Simulation summary

At the r2SCAN+SOC level, holes in Sr2Zn2Sb2O (P63/mmc) (remark: The undoped crystal's own electrons and holes change the coefficient by 10 μV/K or more up to 10¹⁸ per cm³ at 900 K, and the second set's often at heavier doping and lower temperature too. Those values hang on the gap, and on giving electrons and holes the same relaxation time. r2SCAN usually makes a gap too narrow. HSE06 gives these bands a gap of 0.94 eV) shows a Seebeck coefficient at 300 K (doping 1e+18 per cm³) of 305 μV/K, a Seebeck coefficient at 300 K (doping 1e+19 per cm³) of 134 μV/K and a Seebeck coefficient at 300 K (doping 1e+20 per cm³) of 47 μV/K.

According to r2SCAN+rVV10 with HSE06 band edges, the BaSnO3(110)/In2Se3(10-10) interface has a valence offset (film less substrate) of -1.78 eV and a conduction offset (film less substrate) of -1.07 eV.

At the r2SCAN+rVV10 level, a (100) slab of Ag2CdGeTe2Se2 (C2) shows a surface semilocal electron affinity of 4.63 eV and a surface semilocal ionisation energy of 4.96 eV.

At the r2SCAN with HSE06 band edges level, a substitutional molybdenum impurity at the zinc site (Mo_{Zn}) in zinc-blende ZnSe (in the growth that favours it most) shows a formation energy with Fermi level at valence band top (charge +3) of 0.83 eV, a formation energy with Fermi level at valence band top (charge +2) of 0.35 eV, a formation energy with Fermi level at valence band top (charge +1) of 1.26 eV, a formation energy with Fermi level at valence band top (charge 0) of 3.19 eV and a formation energy with Fermi level at valence band top (charge -1) of 5.99 eV.

At the r2SCAN level, Ca5Ag6In (Immm) shows a width of hyperbolic range of 0.00 eV and a mean interband ε2 from 800 to 2500 nm of 42.

At the r2SCAN level, CaTaB4 (P6/mmm) shows a field gradient Vzz (Ca) of -2.35 ×10²¹ V/m², a field gradient's asymmetry (Ca) of 0.00, a quadrupole coupling size (Ca) of 2.32 MHz, a highest NQR line (Ca) of 0.497 MHz, a field gradient Vzz (Ta) of 4.79 ×10²¹ V/m² and a field gradient's asymmetry (Ta) of 0.00.

According to r2SCAN+U, Ba2SrFeO6 (Fm-3m) has a shear modulus of 44.0 GPa, a Young's modulus of 116 GPa, a Poisson ratio of 0.32, a density of 5.71 g/cm³, a hydrostatic bulk modulus of 110 GPa and a universal anisotropy index of 1.4.

At the r2SCAN level, KCu(CO3)F (Pmc21) shows a shear modulus of 23.7 GPa, a Young's modulus of 62.8 GPa, a Poisson ratio of 0.32, a density of 3.35 g/cm³, a hydrostatic bulk modulus of 58.2 GPa and a universal anisotropy index of 0.71.

In the lab, YInO3 (P63cm) shows a band gap of 3.8 eV (powder, diffuse reflectance edge). At the SCAN+rVV10 level, YInO3 (Pna21) shows a calculated band gap of 3.3 eV.

According to r2SCAN, Y2RhSbO7 (Imma) has a highest polar longitudinal frequency of 770 cm-1.

At the r2SCAN+rVV10 level, Rb3Nd2TmTe6 (C2/m) (remark: 4f levels left out) shows an energy above hull of 3 meV/atom and a density of 5.41 g/cm³.

According to r2SCAN shifted to the HSE06 gap, Zn3BeSe4 (I-42m) has an onset of direct absorption at 1 per μm of 3.02 eV, a calculated onset above band gap of 0.04 eV, an onset of direct absorption at 10 per μm of 4.10 eV, a direct absorption at 589 nm of 0.00 per μm and an efficiency of an ideal solar cell 0.5 μm thick by direct absorption of 4.2 %.

At the PBEsol level, MgLa2Co2 (Cmmm) (spins ferromagnetic) shows a magnetic moment of 0.3 μB/atom.

According to r2SCAN, Zr2TaCo2 (Immm) has a shear modulus of 43.6 GPa, a Young's modulus of 120 GPa, a Poisson ratio of 0.38, a density of 9.49 g/cm³, a hydrostatic bulk modulus of 164 GPa and a universal anisotropy index of 0.29.

According to PBEsol, Fr2PtF6 (Fm-3m) has a formation energy of -2.2 eV/atom.

At the r2SCAN+rVV10 level, Cs2KAuO2 (P42/mnm) shows a quadrupole coupling size (K) of 12.5 MHz, a highest NQR line (K) of 6.31 MHz, a field gradient Vzz (O) of 10.6 ×10²¹ V/m², a field gradient's asymmetry (O) of 0.14, a quadrupole coupling size (O) of 6.55 MHz and a highest NQR line (O) of 1.96 MHz.

At the r2SCAN+rVV10 level, Mg2CdZn2Te5 (C2) shows a density of 4.92 g/cm³, an energy above competing phases of 12 meV/atom and a cohesive energy of 2.80 eV/atom.

At the r2SCAN level, BaPd2Sn5 (Immm) shows an electrons per atom (filled shells, Sn 5p) of 2.6 and a band centre from the Fermi level (filled shells, Sn 5p) of -3.19 eV.

According to r2SCAN, Lu2Ir3Al9 (Cmcm) has a formation energy of -0.9 eV/atom.

According to r2SCAN+SOC, NaVSe2 (R-3m) has an orbital moments (spins along a, V) of -0.037 μB and an orbital moments (spins along a, Se) of 0.004 μB.

At the r2SCAN level, CoGeON (P4/mmm) shows a log moment slope with log volume of 0.43 and a hydrostatic bulk modulus of 175 GPa.

According to r2SCAN, Cu5Sn (C2) has a nearest neighbours (Cu–Cu) of 2.56 Å and a nearest neighbours (Cu–Sn) of 2.65 Å.

At the HSE06 level, Tm on Rb's site in RbTmP4O12 (P21/c) (remark: further charges may be stable; 4f levels left out) shows a transition level above valence band (+2/+1) of 5.65 eV, a transition level below conduction band (+2/+1) of 1.93 eV, a transition level above valence band (+1/0) of 6.81 eV and a transition level below conduction band (+1/0) of 0.77 eV.

According to r2SCAN, Sr2TeF2 (I4/mmm) has a density of 4.96 g/cm³, an energy above competing phases of 16 meV/atom and a cohesive energy of 4.87 eV/atom.